Computed values

* LaIrPO (P4/nmm): HSE06 calculated E_gap 0.00 eV
* Li on InGaAs2(110): r2SCAN areal energy density of the interface -3.18 J m-2
* BAl₆P₆As (R3m): PBEsol calculated E_gap 0.62 eV
* LiCaMgInTe₄ (I4̄): r²SCAN+rVV10 magnetic moment per atom 0.00 μ_B/atom
* LiTl(NO₃)₂ (C2/c): r2SCAN energy above the convex hull 20 meV per atom, E_coh 3.82 eV atom⁻¹, theoretical density 4.25 g/cm³, ΔHf (incl. SOC) -0.772 eV atom⁻¹
* Mg₄SnSi (P4/mmm), tin-119 Mössbauer spectra: r2SCAN Sn IS vs. CaSnO₃ or SnO₂ 1.70 mm/s, ΔEQ(Sn) -0.29 mm/s, electric field gradient Vzz at Sn 3.45 ×10²¹ V/m², EFG asymmetry (Sn) 0.00
* SbB₃O₆ (C2): r²SCAN+rVV10 mean atomic volume 10.7 Å^3/atom
* Ag₂BeSnS₄ (I4̄), T = 300 K: r2SCAN frequency at 50% cumulative lattice thermal conductivity for 100 nm grains 37 cm⁻¹, frequency at 90% cumulative lattice thermal conductivity for 100 nm grains 108 cm⁻¹
* Sc₂NiPd (Fm3̄m): r2SCAN volume-normalized absorption cross section of a small nanosphere in water (400–700 nm) 25 μm²/μm³, volume-normalized absorption cross section of a small nanosphere in water (700–1350 nm) 8.2 μm²/μm³
* Be (beryllium) (P6₃/mmc): r²SCAN0 mean atomic volume 7.9 Å^3/atom [experiment: volume 8.11 Å³/atom (diffraction)]
* Pt₃Cu (I4/mmm): MACE-MPA-0 (machine-learned potential) frequency of the lowest Γ-point optical mode (negative values denote imaginary frequencies) 88.68 cm⁻¹
* Heusler Pd₂ZrAl: r2SCAN position of the strongest Raman peak 54 cm⁻¹
* Ag₆AuZn₂ (C2/m): r2SCAN imaginary part of the interband dielectric function at 3 eV 3.6, imaginary part of the interband dielectric function at 5 eV 3.7
* K₃AgTe (P6₃/m): SevenNet-l3i5 (machine-learned potential) frequency of the lowest Γ-point optical mode (negative values denote imaginary frequencies) -26.91 cm⁻¹
* RbHfF₅ (Cmce): r2SCAN Hf quadrupolar coupling constant CQ (absolute value) 1807 MHz, max. NQR freq. (Hf) 387 MHz
* K₃Sr₂NpO₆ (C2/m): r²SCAN+U energy separation between the spin-up and spin-down valence band maxima 1.59 eV, onset of opposite-spin states above the bottom of the conduction band 0.58 eV
* Sc₄Rh₂InGa (R3̄m): r2SCAN volume-normalized absorption cross section of a small nanosphere in water (400–700 nm) 15 μm²/μm³, volume-normalized absorption cross section of a small nanosphere in water (700–1350 nm) 11 μm²/μm³
* TlAuCl₂F₂ (C2/c): r²SCAN+rVV10 ΔEf -1.16 eV atom⁻¹
* ZnHg₃S₂Te₂ (R3m): vdW-DF2 ΔEf -0.12 eV atom⁻¹
* CsIr4Ga3 (P4/mmm): r²SCAN+rVV10 (remark: the magnetic order is undecided) largest atomic magnetic moment 0.34 μB, saturation magnetization 0.10 T, magnitude of the spin polarisation of the Fermi-level density of states 34 %, magnetic energy difference ΔE = E_other − EFM (lowest-energy other order) 0.0 meV per magnetic atom
* NaCuCrTe3 (P21/m): r²SCAN+rVV10 maximum ρλ over the transport axes 350 ×10⁻¹⁶ Ω m², transport spin polarisation -3 %
* C₂₀H₁₅N₂OP (P1̄): HSE06 calculated smallest direct band-gap energy Eg,dir 3.83 eV, calculated band gap in the presence of spin-orbit coupling 3.81 eV
* Zr₆CN₂ (P4₂/mnm): r2SCAN elastic shear modulus 99 GPa, modulus of elasticity 251 GPa
* crystalline NbYN₂ electrode on amorphous Al₂O₃, with 2 interfacial O atoms per nm²: r2SCAN (remark: a learned potential made the glass; this method failed its lab check) effective workfunction Φ_eff 3.705 eV
* Ca₂SrSn₂O₇ (I4/mmm): PBEsol (remark: without LO-TO splitting) maximum zone-center phonon frequency (no LO-TO splitting) 727 cm⁻¹
* BaGa2As2 (P21/c), neutral Ga vacancy: r2SCAN ΔM_tot per vacancy 1 μB
* Na₃BO₃ (sodium orthoborate) (P2₁/c): r2SCAN hydrostatic pressure coefficient of the energy gap 91.0 meV/GPa, calculated volume deformation potential of the band gap aV -5.15 eV, calculated change in the smallest direct energy gap per unit volumetric strain -5.12 eV, bulk modulus (K) 56.6 GPa
* KMgAs (P4/nmm), T = 300 K: r²SCAN+rVV10 median mean free path of heat carriers 24 nm, κ-weighted median phonon speed 2.5 km s⁻¹, median lifetime of heat-carrying phonons 9.1 ps
* CuHg₂AlTe₄ (I4̄), temperature: 300: derived from AMSET without the carriers' screening of phonons (r²SCAN's bands fitted to HSE06's, with spin-orbit coupling), and from the phonons' Boltzmann equation (r²SCAN+rVV10) dimensionless figure of merit at 900 K, optimized over hole concentration, with the phonon thermal conductivity scaled from 300 K 1.894
* TeSe (P3121): optB86b-vdW mean atomic volume 28.9 Å^3/atom
* Ga(NH₃)F₃ (Aem2), conduction electrons: r²SCAN + spin-orbit coupling peak thermoelectric power factor per relaxation time at 300 K 3.1 ×10¹⁰ W/(m K² s), peak thermoelectric power factor per relaxation time at 600 K 8.5 ×10¹⁰ W/(m K² s), peak thermoelectric power factor per relaxation time at 900 K 15 ×10¹⁰ W/(m K² s)
* CaGaN (P4/nmm), dilute limit of Cu doping: r2SCAN (remark: it replaces Ga; with a chemical potential of -0.5 eV for the replaced atom) impurity solution energy relative to its pure element 0.81 eV